{"formula": "tetragonal EuIrGe3", "sg": "I4mm, #107", "xc": "HSEsol", "C33 [GPa]": 189, "C44 [GPa]": 49.0, "C66 [GPa]": 51.8}
{"formula": "wurtzite CdSe", "sg": "P63mc, #186", "xc": "DFT-PBE", "C33 [GPa]": 73.3, "C44 [GPa]": 12.7, "C66 [GPa]": 13.9, "expt.": "C33 83.6 GPa (single crystal, 298 K), C44 13.17 GPa (single crystal, 298 K), C66 14.5 GPa (wurtzite)"}
{"formula": "hcp Tb", "xc": "optB86b-vdW", "C33 [GPa]": 86.5, "C44 [GPa]": 21.9, "C66 [GPa]": 25.2, "expt.": "C33 74.4 GPa (single crystal), C44 21.4 GPa (α, hcp, single crystal, 300 K, adiabatic)"}
{"formula": "Ca2TeF2", "sg": "P-3m1", "xc": "DFT-r2SCAN", "C33 [GPa]": 119.0, "C44 [GPa]": 36.23, "ν_VRH": 0.270, "longitudinal sound velocity v_l (polycrystalline) [km s⁻¹]": 4.798, "S-wave velocity of the polycrystalline material [km s⁻¹]": 2.692, "Debye temperature from elastic constants [K]": 324.0}
{"formula": "tetragonal Sr2CuZnN", "sg": "P4/mmm, #123", "xc": "DFT-PBEsol", "C33 [GPa]": 162.9, "C44 [GPa]": 26.86, "polarization-averaged intraband plasma energy [eV]": 4.272, "intraband plasma frequency ω_p (E ∥ ab) [eV]": 3.651, "c-axis Drude plasma frequency [eV]": 5.299, "directionally averaged resistivity–mean free path product [10⁻¹⁶ Ω m²]": 12.84}
{"formula": "trigonal BaBi2O6", "sg": "P-31m, #162", "xc": "DFT-PBEsol", "C33 [GPa]": 79.57, "C44 [GPa]": 29.35, "ν_VRH": 0.319, "longitudinal sound velocity v_l (polycrystalline) [km s⁻¹]": 4.084, "S-wave velocity of the polycrystalline material [km s⁻¹]": 2.105, "Debye temperature from elastic constants [K]": 271.2}
{"formula": "orthorhombic CsPbBr3", "xc": "B3LYP", "C33 [GPa]": 21.7, "C44 [GPa]": 5.2, "C66 [GPa]": 6.3}
{"formula": "tetragonal TaPd6Sb", "sg": "P4/mmm, #123", "xc": "DFT-r2SCAN", "C33 [GPa]": 235.7, "C44 [GPa]": 52.33, "ν_VRH": 0.351, "longitudinal sound velocity v_l (polycrystalline) [km s⁻¹]": 4.578, "S-wave velocity of the polycrystalline material [km s⁻¹]": 2.195, "Debye temperature from elastic constants [K]": 292.8}
{"formula": "LiGaTe2", "sg": "P-4m2", "xc": "DFT-PBEsol", "C33 [GPa]": 41.49, "C44 [GPa]": 10.73, "ν_VRH": 0.328, "longitudinal sound velocity v_l (polycrystalline) [km s⁻¹]": 3.171, "S-wave velocity of the polycrystalline material [km s⁻¹]": 1.604, "Debye temperature from elastic constants [K]": 174.3}
{"formula": "rhombohedral SrCaNCl", "sg": "R-3m, #166", "xc": "DFT-PBEsol", "C33 [GPa]": 103.3, "C44 [GPa]": 32.30, "ν_VRH": 0.245, "longitudinal sound velocity v_l (polycrystalline) [km s⁻¹]": 5.407, "S-wave velocity of the polycrystalline material [km s⁻¹]": 3.144, "Debye temperature from elastic constants [K]": 380.4}
{"formula": "tetragonal CaZrNb2O8", "sg": "I-4m2, #119", "xc": "DFT-r2SCAN", "C33 [GPa]": 307.7, "C44 [GPa]": 23.10, "ν_VRH": 0.367, "longitudinal sound velocity v_l (polycrystalline) [km s⁻¹]": 6.719, "S-wave velocity of the polycrystalline material [km s⁻¹]": 3.075, "Debye temperature from elastic constants [K]": 429.4}
{"formula": "AgZn2AlS4", "sg": "I-42m", "xc": "DFT-PBEsol", "C33 [GPa]": 99.23, "C44 [GPa]": 37.98, "ν_VRH": 0.339, "longitudinal sound velocity v_l (polycrystalline) [km s⁻¹]": 5.282, "S-wave velocity of the polycrystalline material [km s⁻¹]": 2.608, "Debye temperature from elastic constants [K]": 321.4}
{"formula": "geikielite (MgTiO3)", "xc": "B3LYP", "C33 [GPa]": 278, "C44 [GPa]": 77.3, "C66 [GPa]": 99.8}
{"formula": "hexagonal close-packed Lu", "xc": "DFT-PBE", "C33 [GPa]": 94.0, "C44 [GPa]": 30.7, "C66 [GPa]": 31.4, "expt.": "C33 80.86 GPa (single crystal, ultrasonic), C44 27.34 GPa (hcp, single crystal, 198 K), C66 27.1 GPa (hcp, single crystal, 300.1 K)"}
{"formula": "rock-salt YSb", "xc": "vdW-DF3-opt2", "C33 [GPa]": 167, "C44 [GPa]": 24.6, "C66 [GPa]": 24.6}
{"formula": "orthorhombic ZnSb", "xc": "vdW-DF-cx", "C33 [GPa]": 96.1, "C44 [GPa]": 18.8, "C66 [GPa]": 33.1}
{"formula": "rhombohedral ordered W0.5Mo0.5O3", "sg": "R3m, #160", "xc": "N12", "C33 [GPa]": 205.0, "C44 [GPa]": 31.90, "ν_VRH": 0.365, "longitudinal sound velocity v_l (polycrystalline) [km s⁻¹]": 5.831, "S-wave velocity of the polycrystalline material [km s⁻¹]": 2.690, "Debye temperature from elastic constants [K]": 375.3}
{"formula": "Hf6ZnBi2", "sg": "P-62m", "xc": "DFT-r2SCAN", "C33 [GPa]": 157.1, "C44 [GPa]": 71.42, "ν_VRH": 0.276, "longitudinal sound velocity v_l (polycrystalline) [km s⁻¹]": 3.867, "S-wave velocity of the polycrystalline material [km s⁻¹]": 2.152, "Debye temperature from elastic constants [K]": 255.2}
{"formula": "cubic Li2O", "sg": "Fm-3m, #225", "xc": "r2SCAN+D4", "C33 [GPa]": 221, "C44 [GPa]": 65.3, "C66 [GPa]": 65.3, "expt.": "C44 67 GPa"}
{"formula": "trigonal ordered Sc0.5Ga0.5N", "sg": "P-3m1, #164", "xc": "DFT-PBEsol", "C33 [GPa]": 458.8, "C44 [GPa]": 114.2, "ν_VRH": 0.245, "longitudinal sound velocity v_l (polycrystalline) [km s⁻¹]": 8.294, "S-wave velocity of the polycrystalline material [km s⁻¹]": 4.817, "Debye temperature from elastic constants [K]": 730.9}
{"formula": "zinc-blende AlP", "sg": "F-43m", "xc": "DFT-PBE", "C33 [GPa]": 125, "C44 [GPa]": 60.5, "C66 [GPa]": 60.5}
{"formula": "ThMn12-type TiBe12", "xc": "rVV10", "C33 [GPa]": 312, "C44 [GPa]": 129, "C66 [GPa]": 119}
{"formula": "tetragonal VNi6Sn", "sg": "P4/mmm, #123", "xc": "DFT-PBEsol", "C33 [GPa]": 291.1, "C44 [GPa]": 112.0, "ν_VRH": 0.304, "longitudinal sound velocity v_l (polycrystalline) [km s⁻¹]": 6.016, "S-wave velocity of the polycrystalline material [km s⁻¹]": 3.191, "Debye temperature from elastic constants [K]": 468.9}
{"formula": "rhombohedral Na2SiTeO6", "sg": "R3, #146", "xc": "DFT-PBEsol", "C33 [GPa]": 115.0, "C44 [GPa]": 27.86, "ν_VRH": 0.272, "longitudinal sound velocity v_l (polycrystalline) [km s⁻¹]": 6.110, "S-wave velocity of the polycrystalline material [km s⁻¹]": 3.420, "Debye temperature from elastic constants [K]": 501.7}
{"formula": "trigonal Ta2Nb3VC3", "sg": "P3m1, #156", "xc": "DFT-PBEsol", "C33 [GPa]": 466.1, "C44 [GPa]": 71.59, "ν_VRH": 0.316, "longitudinal sound velocity v_l (polycrystalline) [km s⁻¹]": 6.112, "S-wave velocity of the polycrystalline material [km s⁻¹]": 3.168, "Debye temperature from elastic constants [K]": 446.2}
{"formula": "cubic YB6", "sg": "Pm-3m, #221", "xc": "B3LYP", "C33 [GPa]": 465, "C44 [GPa]": 32.4, "C66 [GPa]": 32.4}
{"formula": "hexagonal LaV6Sn6", "sg": "P6/mmm, #191", "xc": "DFT-r2SCAN", "C33 [GPa]": 270.4, "C44 [GPa]": 79.90, "ν_VRH": 0.224, "longitudinal sound velocity v_l (polycrystalline) [km s⁻¹]": 5.524, "S-wave velocity of the polycrystalline material [km s⁻¹]": 3.295, "Debye temperature from elastic constants [K]": 407.4}
{"formula": "B20 CoSi", "xc": "DFT-PBE", "C33 [GPa]": 367, "C44 [GPa]": 120, "C66 [GPa]": 120, "expt.": "C44 118.5 GPa (single crystal, 6.5 K, sound velocities)"}
{"formula": "rhombohedral CuNO3", "sg": "R-3c, #167", "xc": "PBEsol+U", "C33 [GPa]": 70.54, "C44 [GPa]": 12.90, "ν_VRH": 0.372, "longitudinal sound velocity v_l (polycrystalline) [km s⁻¹]": 4.617, "S-wave velocity of the polycrystalline material [km s⁻¹]": 2.087, "Debye temperature from elastic constants [K]": 321.6}
{"formula": "rock-salt AgCl", "sg": "Fm-3m, #225", "xc": "BLYP", "C33 [GPa]": 39.8, "C44 [GPa]": 8.4, "C66 [GPa]": 8.4, "expt.": "C44 6.25 GPa (single crystal, 293 K, ultrasonic)"}
{"formula": "scheelite-type HfGeO4", "xc": "RPBE", "C33 [GPa]": 258, "C44 [GPa]": 60.1, "C66 [GPa]": 94.9}
{"formula": "zinc-blende CuCl", "sg": "F-43m", "xc": "B3LYP", "C33 [GPa]": 49.7, "C44 [GPa]": 17.9, "C66 [GPa]": 17.9, "expt.": "C44 15.7 GPa (cubic ZnS structure)"}